Computed values

At the PBEsol, quasi-harmonic to first order, at constant pressure level, half-Heusler NbIrSn shows a heat capacity at constant pressure at 300 K by PBEsol of 71.4 J/(mol K).
At the DFT (PBEsol) level, chalcopyrite CuGaTe2 in I-42d shows a lowest q = 0 optical phonon frequency ν_opt (minus sign if imaginary) of 54.06 cm-1, a direction-averaged CLTE at room temperature of 8.280 ppm/°C, a mode-averaged Grüneisen parameter at room temperature of 0.929, a heat capacity at room temperature under constant pressure of 96.52 J/(mol K) and a S at 298.15 K of 161.08 J/(mol K). When it is measured, the linear thermal expansion coefficient is 6.9 10⁻⁶/K.
At the PET-OMAD-S (machine-learned potential) level, alpha-quartz BeF2 shows a S at 298.15 K of 54.66 J/(mol K). Measurements on it find a standard entropy of 53.4 J/(mol K) (298.15 K, evaluated compilation).
According to PBEsol, harmonic, at constant volume, strontium magnesium bismuth hydride (SrMgBiH) in P3m1 (element: Sr) has a harmonic lattice specific heat at 298 K computed with the PBEsol functional of 82.4 J/(mol K).
At the PET-OMAD-S (machine-learned potential) level, D022-TiGa3 shows a S at 298.15 K of 132.20 J/(mol K).
According to r2SCAN, harmonic, at constant volume, double perovskite Ba2YSbO6 in Fm-3m has an isochoric heat capacity at 298 K from r2SCAN harmonic lattice dynamics of 204 J/(mol K).
According to r2SCAN, harmonic, sodium titanium oxide (Na2Ti5O11) in C2/m (element: Na) has a high-to-low edge ratio of the lowest-lying vibrational band gap at the r2SCAN level (1 if no gap opens) of 1, a ZPVE (r²SCAN) of 67.8 meV per atom, a vibrational contribution to the entropy at 298 K using the r²SCAN functional of 349 J/(mol K), an average vibrational frequency of Na (r2SCAN) of 123 cm-1 and a sodium mean force constant ⟨F⟩ calculated with r2SCAN of 25 N/m.
According to DFT (PBE), rock-salt NaF in Fm-3m has a direction-averaged CLTE at room temperature of 33.79 ppm/°C, a mode-averaged Grüneisen parameter at room temperature of 1.578, a heat capacity at room temperature under constant pressure of 47.78 J/(mol K) and a S at 298.15 K of 53.60 J/(mol K). As measured, it has a linear thermal expansion coefficient of 31.7 10⁻⁶/K (300 K), a Grüneisen parameter of 1.499 (rock salt, 295 K, from expansion, bulk modulus, heat capacity), a heat capacity of 46.85 J/(mol K) (298 K) and a standard entropy of 51.2 J/(mol K) (cubic, 298 K).